Calculated properties

crystalline RuTa on amorphous ZrO2 with 7 O/nm² between them / r2SCAN with HSE06 band edges (remark: a learned potential made the glass; doubtful) / Schottky barrier to the valence band 3.65 eV
TaRuPtCu [F-43m] / r²SCAN / Im ε<sub>inter</sub> at ħω = 3 eV 22 / Im ε<sub>inter</sub> at ħω = 5 eV 8.7
KScSnBr6 [P-31c] / r2SCAN+rVV10 / m<sub>n</sub>* parallel to the (001) plane 21 m_e
VW<sub>2</sub>Cr<sub>3</sub> [P4/mmm] / r²SCAN / saturation magnetic polarisation J<sub>s</sub> 0.11 T / Fermi-level spin polarization -25 %
Cd<sub>4</sub>Al<sub>6</sub>MoO<sub>16</sub> [I-43m], In<sub>Cd</sub> center / r2SCAN with HSE06 band edges / unpaired electron count at charge +1 0.00 / unpaired electron count at charge 0 1 / unpaired electron count at charge -1 0.00
Mg<sub>2</sub>Cd<sub>2</sub>ZnTe<sub>5</sub> [I-4m2], V<sub>Zn</sub><sup>0</sup> center, 50-site supercell / M05 (remark: doubtful) / total spin moment per cell 2 μ_B
La2IrIn [P4/mmm] / r²SCAN / density of states at the Fermi level 0.65 per eV per atom
LaSiP<sub>3</sub> [P2<sub>1</sub>/c], V<sub>Si</sub> center, in the growth regime where the defect forms most readily / r2SCAN with HSE06 band edges (remark: further charges may be stable) / formation energy with the Fermi level at midgap 1.14 eV
full-Heusler Ni<sub>2</sub>ZrGa(110) surface, outermost layer Ni<sub>2</sub>ZrGa, subsurface Ni<sub>2</sub>ZrGa / r²SCAN / WF 3.86 eV
MgZnSe<sub>2</sub> [Pmn2<sub>1</sub>], negative charge carriers (e⁻) / HSE06 + spin-orbit coupling / Seebeck coefficient S at T = 600 K and doping concentration 1e+18 cm⁻³ -361 μV/K / Seebeck coefficient S at T = 600 K and doping concentration 1e+19 cm⁻³ -176 μV/K / Seebeck coefficient S at T = 600 K and doping concentration 1e+20 cm⁻³ -54 μV/K
KInSiS<sub>4</sub> [Cmcm] / r2SCAN+rVV10 / In quadrupolar coupling constant C<sub>Q</sub> (absolute value) 118 MHz / highest-frequency In NQR line 19.6 MHz / silicon electric field gradient (V<sub>zz</sub>) -0.38 ×10²¹ V/m² / η<sub>Q</sub>(Si) 0.81
tungstenite (tungsten(IV) sulfide) [P6<sub>3</sub>/mmc], N<sub>S</sub>–V<sub>W</sub> complex / r²SCAN / pair binding energy (isolated defects minus complex) for (N<sub>S</sub>–V<sub>W</sub>)<sup>0</sup> from N<sub>S</sub><sup>0</sup> + V<sub>W</sub><sup>0</sup> -0.38 eV / pair binding energy (isolated defects minus complex) for (N<sub>S</sub>–V<sub>W</sub>)<sup>-1</sup> from N<sub>S</sub><sup>-1</sup> + V<sub>W</sub><sup>0</sup> -0.27 eV / pair binding energy (isolated defects minus complex) for (N<sub>S</sub>–V<sub>W</sub>)<sup>-2</sup> from N<sub>S</sub><sup>-1</sup> + V<sub>W</sub><sup>-1</sup> -0.62 eV
NiAu<sub>2</sub>In<sub>4</sub> [R-3m], fixed PdAu<sub>2</sub>In<sub>4</sub> cell / GGA-PBEsol / minimum optical phonon frequency ω<sub>min</sub> at the Γ point (imaginary modes negative) 50.72 cm⁻¹
lanthanum gadolinium oxide [Pnma] / r²SCAN (remark: has imaginary modes; without LO-TO splitting) / highest-frequency Γ mode without LO–TO splitting 597 cm⁻¹
CeTeCl(101) surface [Pnma], outermost layer Cl, subsurface Ce / r2SCAN+rVV10 / filled surface-state position with respect to the VB maximum 0.41 eV / directionally averaged tensile surface stress 1.0 N/m
Na(H3PO4)(HSO4) [P21] / r2SCAN+rVV10 and r2SCAN / Fröhlich α (electrons) 2.74 / polaronic binding energy of a conduction electron 201 meV / electron polaron effective mass 0.92 m_e / hole–LO-phonon Fröhlich coupling α<sub>h</sub> 17.1 / effective LO phonon energy ħω_LO 71 meV
V<sub>2</sub>Rh<sub>3</sub> [I4/mmm] / MACE-MPA-0 (machine-learned potential) / average volume per atom 13.8 A^3/atom
zinc monoxide / HSE / G<sub>Hill</sub> 46.89 GPa / polycrystalline Young's modulus (Hill) 127.0 GPa / second-order elastic constant C<sub>11</sub> 212.4 GPa / second-order elastic constant C<sub>12</sub> 120.8 GPa / second-order elastic constant C<sub>13</sub> 104.4 GPa / second-order elastic constant C<sub>33</sub> 218.6 GPa; vs lab value: shear modulus = 46.3 GPa (zincite, single crystal, 298 K, constant electric field), Young's modulus = 123 GPa (298 K, isotropic average from single-crystal elastic constants), C11 = 209.7 GPa (single crystal, 300 K), C12 = 121.1 GPa (zincite, single crystal, 298 K), C13 = 105.1 GPa (zincite, single crystal, 298 K), C33 = 211 GPa
NaBr·2H<sub>2</sub>O [P2<sub>1</sub>/c], V<sub>H</sub> center, Wyckoff position 4e (0.37, 0.51, 0.24), at the chemical potential limit most favorable to the defect / r2SCAN+rVV10 with HSE06 band edges / E<sub>f</sub>(q = +1, E<sub>F</sub> = E<sub>VBM</sub>) 0.62 eV / E<sub>f</sub>(q = 0, E<sub>F</sub> = E<sub>VBM</sub>) 1.97 eV / E<sub>f</sub>(q = -1, E<sub>F</sub> = E<sub>VBM</sub>) 4.01 eV
Fr<sub>3</sub>(B<sub>12</sub>H<sub>12</sub>)At [R-3m] / r²SCAN / nearest-neighbour B–H distance 1.20 angstrom / nearest-neighbour Fr–H distance 3.29 angstrom / nearest-neighbour Fr–At distance 3.78 angstrom
amorphous Hf82Zr10La8 oxide / r2SCAN+rVV10 (remark: a learned potential made the glass; this method failed its lab check; its conductivities tend to be low) / κ<sub>AF</sub> at 600 K 1.00 W/m-K
ZrNb2C3 [Immm], (101) surface, ending in NbC over NbC / r²SCAN / WF 3.73 eV
Hf2TaInC2 [P63/mmc] / r²SCAN / density ρ 12.28 g/cc / formation energy with respect to competing phases 3 meV/atom / cohesive energy E<sub>c</sub> 7.21 eV/atom / DOS(E<sub>F</sub>) 0.23 per eV per atom
AgAlTeSe [Cc] / r2SCAN+rVV10 and r2SCAN (remark: signs depend on the cell's orientation) / piezo constant e31 -0.04 C/m² / piezo constant e32 0.05 C/m² / piezo constant e33 0.00 C/m² / piezo constant e35 0.03 C/m²